Computed values

crystal; symmetry; system; functional; remark; result; experiment
Ba2P2O7; No. 38; -; HSE; -; computed band gap 6.35 eV; -
TlCa2PuBr8; P2/m; -; r2SCAN+U; -; magnetic polarization J 0.14 T; -
Mo2SSe2Te; No. 8; isolated sheet, 4-layer; PET-OMAD-S+D3(BJ) (machine-learned potential); -; energy of cleavage 0.90 J/m^2; -
Mg5S4Te; No. 119; -; DFT-LDA; -; "lowest zone-center optical phonon frequency (negative if imaginary) 48.04 cm^-1; mean high-frequency relative permittivity 4.590; static refractive index n(0) averaged over directions 2.143; refractive index difference ne − no -0.003"; -
Sr2GeO4; No. 33; -; r²SCAN; -; "wavenumber ν̃ of the most intense IR line 706 cm^-1; absolute infrared intensity of the most intense band 448 km/mol; summed IR intensity ΣI_IR 3788 km/mol; frequency of the highest polar LO mode 819 cm^-1"; -
Hf4InAl; No. 12; -; r²SCAN; -; DOS at the Fermi level 0.46 per eV per atom; -
Rb2Hg3Cl8; No. 12; -; r2SCAN+rVV10 shifted to the HSE06 gap; -; "static refractive index n(0) 1.76; high-frequency dielectric constant 3.11; index of refraction at 589 nm 1.80; birefringence in the long-wavelength limit 0.183; birefringence at 589 nm 0.200; Abbe number Vd 28"; -
LaYAu; No. 38; -; r²SCAN; -; bulk elastic modulus 56 GPa; -
CuGa2O2(PO4); No. 15; gap: HSE06, wavelength: 589, thickness: 500; r2SCAN with independent particles and HSE06's gap, where absorption reaches 1 per μm; 1.75 eV above the gap; optical absorption edge taken at α = 1 μm⁻¹ 4.94 eV; -
Fe3Si2O8; No. 14; -; r2SCAN+U; -; ΔEf -2.28 eV/atom; -
EuNiGe3; No. 107; -; r²SCAN; -; DOS at the Fermi level 0.42 per eV per atom; -
AcNiSn2; No. 63; -; r²SCAN; -; "Drude plasma frequency 3.90 eV; Fermi-surface rms average of vF 5.70 ×10⁵ m/s; resistivity–mean free path product (ρλ) 19.9 ×10⁻¹⁶ Ω m²; lowest Drude plasma frequency 3.14 eV; Drude plasma energy (maximum over directions) 4.27 eV; resistivity–mean free path product along the best axis 17.0 ×10⁻¹⁶ Ω m²"; -
CuBSe2; No. 33; interstitial hydrogen, under the most favorable growth conditions for the defect; r2SCAN with HSE06 band edges; -; energy of defect formation with the Fermi level at the gap centre 1.00 eV; -
Zr2BiSb2; No. 127; -; r²SCAN; -; "lightness (L*) 76; CIELAB a* (+ red, − green) -1; b* coordinate in CIELAB colour space 1; CIE 1976 a,b chroma 1"; -
CaLaSb4; Cmmm; -; r2SCAN+rVV10; -; "magnitude of e²qQ/h at the La site 37.7 MHz; highest NQR transition frequency for La 8.07 MHz; Sb-site Vzz -41.4 ×10²¹ V/m²; electric field gradient asymmetry η at the antimony nucleus 0.05; magnitude of e²qQ/h at the Sb site 543 MHz; highest NQR transition frequency for Sb 163 MHz"; -
Pd2Bi; No. 139; -; r²SCAN; metallic, and in good metals electrons carry most of the heat; "Pugh ratio (K/G) 5.53; longitudinal wave speed cL 3.49 km s⁻¹; shear sound velocity 1.33 km s⁻¹; mean acoustic wave velocity 1.51 km s⁻¹; Debye temperature 170 K; theoretical minimum κL 0.49 W/(m·K)"; -
hexagonal Mn3Sn; No. 194; -; PBEsol+SOC; -; "D(E) averaged from about 0.2 eV below to about 0.2 eV above EF 0.849 states/eV per atom; maximum spin magnetic moment on a single atom 3.204 μ_B; maximum absolute m_orb over all atomic sites 0.010 μ_B"; ordered moment 2.54 μB (single crystal, for Mn, single-crystal neutron diffraction at 300 K)
P-3m1 Nd2O3(01-11) on Pbam Ca2SnO4(010), fit 2; -; -; r2SCAN+rVV10; -; "work of separation (WoS) 1.73 J/m^2; minimum distance across the interface d_min 2.03 Å; interface dipole (ID) -1.22 eV"; -
Ba2RhTaO6; P63/mmc; at 300 K; r²SCAN; -; "lattice thermal conductivity (kL) 4.8 W/(m·K); kL (no isotope scattering) 4.9 W/(m·K); lattice contribution to the thermal conductivity with 100 nm grains 3.4 W/(m·K); lattice thermal diffusivity (D_lat) 2.0 mm²/s; isochoric heat capacity Cv 2.41 MJ/(m³ K); specific-heat-weighted anharmonic phonon linewidth in percent of frequency 1.3"; -
Rh2InAs; No. 14; neutral indium vacancy, indium chemical potential at its upper limit; r²SCAN; -; ΔEf 3.06 eV; -
Hg2As3Br; No. 15; selenium-on-bromine substitution, under the most favorable growth conditions for the defect; r2SCAN+rVV10 with HSE06 band edges; -; "charge-state +1 formation energy (EF at the VB maximum) 0.50 eV; charge-state 0 formation energy (EF at the VB maximum) 1.17 eV; charge-state -1 formation energy (EF at the VB maximum) 1.45 eV"; -
C8H12Cd2O11; No. 2; -; r2SCAN+rVV10 shifted to the HSE06 gap; -; "refractive index at 589 nm at 29° to the c axis 1.59; index of refraction at 35° to the b-axis for a wavelength of 589 nm 1.66; index of refraction at 14° to the a-axis for a wavelength of 589 nm 1.75"; -
Y2CrO6; C2/c; -; HSE; -; "computed lowest direct bandgap 3.14 eV; computed SOC-corrected band gap 3.14 eV"; -
H; No. 194; -; r2SCAN+rVV10; -; "energy above the hull (EAH) 0.0 meV/atom; E_coh per atom 2.34 eV/atom; crystal density 0.13 g/cm3"; "H2 (hexagonal, P63/mmc): density 0.088 g/cm³ (single crystal, solid hydrogen, below 14.0 K); H2 (solid, P63/mmc): cohesive energy 2.25 eV per atom (heat of atomization at melting point)"
SrPt2SnSb; No. 11; -; r²SCAN; -; "Sb-site Vzz -18.2 ×10²¹ V/m²; electric field gradient asymmetry η at the antimony nucleus 0.41; magnitude of e²qQ/h at the Sb site 239 MHz; highest NQR transition frequency for Sb 69.6 MHz"; -
Li2HgPdF8; No. 65; -; r²SCAN; -; "energy above the hull (EAH) 49 meV/atom; E_coh per atom 3.30 eV/atom; crystal density 5.27 g/cm3; SOC-corrected formation energy -2.074 eV/atom"; -
NaLa2BiSe2; No. 164; -; rev-vdW-DF2; -; "crystal density 6.00 g/cm3; signed distance to the hull of all other phases (positive above) 20 meV/atom"; -
CuPtSbSe3; No. 19; -; r²SCAN; -; ΔEf -0.34 eV/atom; -
Ca5N2SeS; No. 8; -; SevenNet-0+D3(BJ) (machine-learned potential); without LO-TO splitting; highest phonon wavenumber at q = 0 (without LO–TO splitting) 408 cm^-1; -
Te2SO7(110) slab; No. 31; top layer O, then 2 O, from the bulk band edges; r2SCAN+rVV10; -; surface electron affinity χ 4.37 eV; -
MnRuSe2; No. 115; evaluated at temperature T = 300 K; r2SCAN+rVV10; -; "median free path of the heat carriers 59 nm; median heat-carrier speed 2.1 km s⁻¹; median relaxation time of heat-carrying phonons 24 ps"; -
Sr3CrV2O9; No. 164; -; r2SCAN+U; -; "reflectivity at 450 nm 22 %; reflectivity at 550 nm 35 %; reflectivity at 633 nm 22 %; reflectivity at 650 nm 21 %"; -